Task: estimate the LDA result for zincblende AlP (under biaxial strain of +1.6% in the (110) plane).
Answer: softest optical mode frequency at q = 0 (negative if unstable) 428.0 cm⁻¹

Task: estimate the r2SCANh result for Na₂GeO₃ [C2/m, #12].
Answer: formation energy per atom -1.89 eV per atom

Q: What does r2SCAN+rVV10 give for Li₃PaSe₄ [I4/mmm, #139]?
A: The total magnetic moment per atom is 0.00 Bohr magnetons per atom.

Task: estimate the DD-r2SCANH with spin-orbit coupling result for LiGaSnSe₄ [I-4, #82].
Answer: calculated bandgap energy 2.57 eV

Q: What does r²SCAN give for NpTc₂ [I4₁/amd, #141]?
A: The largest local moment is 3.17 μ_B and the abs((N_↑ − N_↓)/(N_↑ + N_↓)) at E_F is 33 %.

Task: estimate the GGA-PBE result for a neutral oxygen-site vacancy (V_{O}) (5-fold site) in RbNaH₂O₂ [Pm, #6] ((001) biaxial strain ε = +1% (indexed on the ordered crystal's axes), 36 atoms per cell, elemental reference states).
Answer: energy of formation 3.57 eV

Q: What does GGA-PBEsol give for body-centered cubic Ta (under biaxial strain of -1.5% in the (001) plane)?
A: The average DOS within approximately ±0.2 eV of the Fermi level is 1.292 states/eV per atom, the average band velocity magnitude at E_F is 6.152 10⁵ m/s, the direction-averaged ω_p is 9.184 eV, the basal-plane Drude plasma energy ħω_p is 9.300 eV, the Drude plasma frequency for light polarized along c is 8.950 eV and the ⟨ρλ⟩ (orientational average) is 4.092 10⁻¹⁶ Ω m².
Experiment gives unstrained Ta (Im-3m) a plasma energy of 7.2 eV (295 K, Drude fit).

Task: estimate the GGA-PBE result for defect chalcopyrite CdGa₂Te₄.
Answer: formation energy per atom -0.38 eV per atom